Computed values

r2SCAN run on triclinic Ag2Mo2O7 finished: unit-cell parameter a = 6.070 angstrom, b = 7.523 angstrom, c-axis lattice parameter = 7.672 angstrom, unit-cell parameter α = 111.51 degrees, ∠(a, c) = 92.50 degrees, lattice angle γ = 113.14 degrees; vs observed: a = 6.097, b = 7.507, c = 7.678 Å (295 K, powder XRD, on the paper's own axes)
HSE06 run on LiCu2AgZrSe4 (space group P-42m) finished: unit-cell parameter a = 5.861 angstrom, c-axis lattice parameter = 6.172 angstrom, ρ = 5.083 g/cm³, average nearest-neighbor distance = 2.541 angstrom, shortest bond length from Ag to its first coordination sphere = 2.704 angstrom, distance from Ag to its farthest first-shell neighbor = 2.704 angstrom
r2SCANh run on Lu5Si3 (space group P63/mcm) finished: unit-cell parameter a = 8.201 angstrom, c-axis lattice parameter = 6.142 angstrom; vs observed: a = 8.21 Å
HSE06 run on LaAuSO2 (space group P21), -2.4% equibiaxial strain in (001) finished: unit-cell parameter a = 3.949 angstrom, b = 6.680 angstrom, c-axis lattice parameter = 7.652 angstrom, ρ = 6.711 g/cm³, average nearest-neighbor distance = 2.125 angstrom, shortest bond length from S to its first coordination sphere = 2.315 angstrom
r2SCAN run on shcherbinaite (V2O5), gallium-for-vanadium substitution, on 1 of 8 sublattice sites finished: unit-cell parameter a = 3.548 angstrom, b = 11.73 angstrom, c-axis lattice parameter = 4.174 angstrom, average nearest-neighbor distance at the 5-coordinate dopant site = 1.927 angstrom
rev-vdW-DF2 run on antifluorite K2Se (space group Fm-3m) finished: unit-cell parameter a = 7.649 angstrom; vs observed: a = 7.695 Å (CaF2 type)
r2SCAN run on Sc2AsSe (space group P4/mmm) finished: unit-cell parameter a = 3.870 angstrom, c-axis lattice parameter = 5.465 angstrom, ρ = 4.947 g/cm³, average nearest-neighbor distance = 2.733 angstrom
BEEF-vdW run on NaBrO3 (space group P213) finished: unit-cell parameter a = 6.862 angstrom; vs observed: a = 6.705 Å (cubic, 300 K)
r2SCAN run on tetragonal CsO2 finished: unit-cell parameter a = 4.407 angstrom, c-axis lattice parameter = 7.387 angstrom; vs observed: a = 6.25 Å (C11, CaC2 type, face-centred tetragonal cell)
r2SCAN run on Cu3Sn (space group P63/mmc) finished: unit-cell parameter a = 5.520 angstrom, c-axis lattice parameter = 4.260 angstrom
r2SCAN run on YHfFe2CGe2 (space group Cm), P = 5 GPa finished: unit-cell parameter a = 10.28 angstrom, b = 3.786 angstrom, c-axis lattice parameter = 6.532 angstrom, ρ = 8.836 g/cm³, average nearest-neighbor distance = 2.113 angstrom, shortest bond length from Y to its first coordination sphere = 2.551 angstrom
r2SCAN run on TiCu3S4 (space group I-42m) finished: unit-cell parameter a = 5.271 angstrom, c-axis lattice parameter = 10.59 angstrom, ρ = 4.140 g/cm³, average nearest-neighbor distance = 2.285 angstrom
r2SCAN run on chalcopyrite ZnGeAs2 (space group I-42d), Ni substituting for Ge, 1 in 8 finished: unit-cell parameter a = 5.669 angstrom, c-axis lattice parameter = 11.04 angstrom, average nearest-neighbor distance at the 4-coordinate dopant site = 2.282 angstrom, relative change in volume per atom = -1.542 %
r2SCAN run on NiGaGe (space group P4/nmm) finished: unit-cell parameter a = 3.994 angstrom, c-axis lattice parameter = 5.436 angstrom, ρ = 7.699 g/cm³, average nearest-neighbor distance = 2.470 angstrom, mean nearest-neighbour (NN) distance of nickel for a coordination number of 12 = 2.599 angstrom
r2SCAN+rVV10 run on NiGeO2 (space group P4/nmm) finished: unit-cell parameter a = 3.607 angstrom, c-axis lattice parameter = 7.542 angstrom, ρ = 5.527 g/cm³, average nearest-neighbor distance = 1.909 angstrom
r2SCAN run on Ta2VFe3 (space group P63/mmc) (remark: doubtful) finished: unit-cell parameter a = 4.897 angstrom, c-axis lattice parameter = 7.960 angstrom, ρ = 11.66 g/cm³, average nearest-neighbor distance = 2.552 angstrom
r2SCAN+rVV10 run on SnSb2Te4 (space group R-3m) finished: unit-cell parameter a = 4.334 angstrom, c-axis lattice parameter = 42.02 angstrom; vs observed: a = 4.31, c = 41.7 Å (hR7, electron diffraction)
r2SCAN run on Ti4NiZn (space group P4/mmm) finished: unit-cell parameter a = 2.981 angstrom, c-axis lattice parameter = 10.30 angstrom, ρ = 5.723 g/cm³, average nearest-neighbor distance = 2.681 angstrom
r2SCAN+rVV10 run on ZrPtSe2Te2 (space group Cm) finished: unit-cell parameter a = 14.11 angstrom, b = 3.854 angstrom, c-axis lattice parameter = 6.465 angstrom, ρ = 7.378 g/cm³, average nearest-neighbor distance = 2.621 angstrom, conventional unit cell angle β = 116.4 degrees
r2SCAN run on Ba3SrCu4O8 (space group Cm) finished: unit-cell parameter a = 7.760 angstrom, b = 8.046 angstrom, c-axis lattice parameter = 8.421 angstrom, ρ = 5.727 g/cm³, average nearest-neighbor distance = 2.061 angstrom, conventional unit cell angle β = 103.5 degrees
HSE06 run on MnCr2SiSe6 (space group R3), +1% equibiaxial strain in (0001) finished: unit-cell parameter a = 6.474 angstrom, c-axis lattice parameter = 17.15 angstrom, ρ = 5.289 g/cm³, average nearest-neighbor distance = 2.500 angstrom, shortest bond length from Mn to its first coordination sphere = 2.600 angstrom, distance from Mn to its farthest first-shell neighbor = 2.755 angstrom
r2SCAN run on CsRbOsO2F4 (space group Cm), +1.5% equibiaxial strain in (001) finished: unit-cell parameter a = 10.58 angstrom, b = 6.349 angstrom, c-axis lattice parameter = 4.827 angstrom, ρ = 5.291 g/cm³, average nearest-neighbor distance = 2.143 angstrom, distance from Cs to its farthest first-shell neighbor = 3.350 angstrom
PBEsol run on Ba2TlNbO6 (space group R-3) finished: unit-cell parameter a = 5.948 angstrom, c-axis lattice parameter = 14.42 angstrom, ρ = 7.531 g/cm³, average nearest-neighbor distance = 2.155 angstrom
PBEsol run on Mo3Pt3Co2 (space group Pmm2) finished: unit-cell parameter a = 2.689 angstrom, b = 4.432 angstrom, c-axis lattice parameter = 9.399 angstrom, ρ = 14.69 g/cm³, average nearest-neighbor distance = 2.608 angstrom, shortest bond length from Mo to its first coordination sphere = 2.509 angstrom
r2SCAN run on Fe2Pt2Ni3 (space group I4/mmm), zinc-for-platinum substitution, on 1 of 10 sublattice sites finished: unit-cell parameter a = 2.632 angstrom, c-axis lattice parameter = 25.15 angstrom, average nearest-neighbor distance at the 12-coordinate dopant site = 2.639 angstrom, relative change in volume per atom = -0.605 %
r2SCAN run on Zr2TiNi (space group P4/mmm) finished: unit-cell parameter a = 3.168 angstrom, ρ = 6.620 g/cm³, average nearest-neighbor distance = 2.826 angstrom, mean nearest-neighbour (NN) distance of zirconium for a coordination number of 13 = 2.999 angstrom
PBE run on jeppeite (K2Ti6O13) finished: unit-cell parameter a = 15.797 angstrom, b = 3.812 angstrom, c-axis lattice parameter = 9.223 angstrom, ∠(a, c) = 100.19 degrees
optB88-vdW run on rock-salt YbSe finished: unit-cell parameter a = 5.835 angstrom; vs observed: a = 5.93 Å
r2SCAN run on Mn2CoIn (space group F-43m) (remark: not the ground state) finished: unit-cell parameter a = 6.171 angstrom, ρ = 8.018 g/cm³, average nearest-neighbor distance = 2.672 angstrom; vs observed: a = 6.142 Å (polycrystal, powder XRD)
r2SCAN run on BaLa2S4 (space group I-42d), strontium-for-barium substitution, on 1 of 4 sublattice sites finished: unit-cell parameter a = 8.948 angstrom, c-axis lattice parameter = 8.889 angstrom, average nearest-neighbor distance at the 8-coordinate dopant site = 3.111 angstrom, relative change in volume per atom = -1.189 %
SCAN run on TlBiTe2 (space group R-3m) finished: unit-cell parameter a = 4.536 angstrom, c-axis lattice parameter = 23.503 angstrom; vs observed: a = 4.526, c = 23.116 Å (CsCl2I type)
r2SCAN run on BaNiRuGe2 (space group I-4m2) finished: unit-cell parameter a = 4.061 angstrom, c-axis lattice parameter = 12.61 angstrom, ρ = 7.063 g/cm³, average nearest-neighbor distance = 2.599 angstrom, mean nearest-neighbour (NN) distance of nickel for a coordination number of 4 = 2.388 angstrom